Formula, Space group, Functional, Calculated band gap [eV], measured
GeI2, "Fddd, #70", HSE06, 2.46, GeI2 (P-3m1): band gap = 2.59 eV (optical measurement)
Al14As3P11, "P3, #143", DD-r²SCANH with spin-orbit coupling, 2.82, -